Within r2SCAN, Ge substituting for Ga next to Ti substituting for Ga in beta-Ga$_2$O$_3$ is found to have a binding energy (positive if they attract) (Ge_Ga(+1) + Ti_Ga(+1) → Ge_Ga–Ti_Ga(+2)) of -0.30 eV and a binding energy (positive if they attract) (Ge_Ga(+1) + Ti_Ga(0) → Ge_Ga–Ti_Ga(+1)) of 0.03 eV.
Within r2SCAN+U shifted to the HSE06 gap, K$_2$ZnMnF$_6$ in Fm$\bar{3}$m, cubic is found to have a refractive index at long wavelengths of 1.48, an electronic permittivity of 2.18, a refractive index at 589 nm of 1.49, a Abbe number of 79, an onset of direct absorption at 1 per μm of 5.99 eV and a theoretical onset above band gap of 1.38 eV.
Within HSE06, LuScSe$_2$ in R3m, rhombohedral is found to have a density of states within about 0.2 eV of the Fermi level of 0.225 states/eV per atom and a mean Fermi velocity of 3.272 10⁵ m/s.
CsCaAs in P4/nmm, tetragonal was studied in SevenNet-l3i5 (machine-learned potential), where its volume equals 39.0 Å³ per atom.
Within r2SCAN, TiFe$_6$Al in P4/mmm, tetragonal (remark: elastically unstable) is found to have an elastic constant (C11) of 168 GPa, an elastic constant (C12) of 212 GPa, an elastic constant (C13) of 112 GPa, an elastic constant (C33) of 254 GPa, an elastic constant (C44) of 61.8 GPa and an elastic constant (C66) of 166 GPa.
Within r2SCAN, Y$_3$ZrO in Pm$\bar{3}$m, cubic is found to have a mean Bader basin volume (Y) of 20.5 Å³, a mean Bader basin volume (Zr) of 41.5 Å³ and a mean Bader basin volume (O) of 13.6 Å³.
Within r2SCAN + SOC, electrons in Ag2HgSnTe2Se2 in C2 (remark: The undoped crystal's own electrons and holes change the coefficient by 10 μV/K or more up to 10¹⁸ per cm³ at 300 K, up to 10¹⁹ at 600 K and up to 10¹⁹ at 900 K, and the second set's often at heavier doping and lower temperature too. Those values hang on the gap, and on giving electrons and holes the same relaxation time. r2SCAN usually makes a gap too narrow. HSE06 gives these bands a gap of 0.32 eV) is found to have a highest power factor over relaxation time (300 K) of 3.8 ×10¹⁰ W/(m K² s), a highest power factor over relaxation time (600 K) of 13 ×10¹⁰ W/(m K² s) and a highest power factor over relaxation time (900 K) of 26 ×10¹⁰ W/(m K² s).
As$_2$P in C2/m, monoclinic was studied in r2SCAN + SOC (remark: The undoped crystal's own electrons and holes change the coefficient by 10 μV/K or more up to 10¹⁸ per cm³ at 900 K, and the second set's often at heavier doping and lower temperature too. Those values hang on the gap, and on giving electrons and holes the same relaxation time. r2SCAN usually makes a gap too narrow. HSE06 gives these bands a gap of 1.47 eV), where its undoped carriers of each sign (600 K) equals 1.3e+15 per cm³ and its undoped carriers of each sign (900 K) equals 1.2e+17 per cm³.
Sr$_2$NBr in R$\bar{3}$m, rhombohedral was studied in r2SCAN shifted to the HSE06 gap, where its refractive index at 589 nm (across c) equals 2.20 and its refractive index at 589 nm (along c) equals 2.23.
Within r2SCAN, Sc$_2$Pd$_2$Au in P4/mbm, tetragonal is found to have a quadrupole coupling size (Pd) of 171 MHz and a highest NQR line (Pd) of 48.7 MHz.
Within r2SCAN+rVV10, In$_2$Se in P$\bar{3}$m1, trigonal is found to have a density of 6.41 g/cm³, a cohesive energy of 3.05 eV/atom and a states at Fermi level of 0.29 per eV per atom. Experimentally, In2Se (phase not stated) has a density of 6.17 g/cm³.
Within MS-PBEl, MgSb$_2$O$_6$ in P$\bar{3}$1m, trigonal is found to have a mean electron mass of 0.31 electron masses.
LuTiAl6 in P-6m2 was studied in optB86b-vdW, where its density of states within about 0.2 eV of the Fermi level equals 0.506 states/eV per atom.
AgTe$_2$Se$_3$ in Immm, orthorhombic was studied in r2SCAN+rVV10, where its colour CIELAB (L*) equals 88, its colour CIELAB (a*) equals -1, its colour CIELAB (b*) equals -2 and its colour CIELAB (C*) equals 3.
Ba2Lu2O5 in Ima2 was studied in HSE06, where its theoretical band gap equals 3.80 eV.
praseodymium iron garnet (Pr$_3$Fe$_5$O$_{12}$) was studied in r2SCAN+U, where its volume equals 12.8 Å³ per atom. Measurements on Pr3Fe5O12 (Ia-3d) find a volume of 12.71 Å³/atom (293 K, diffraction).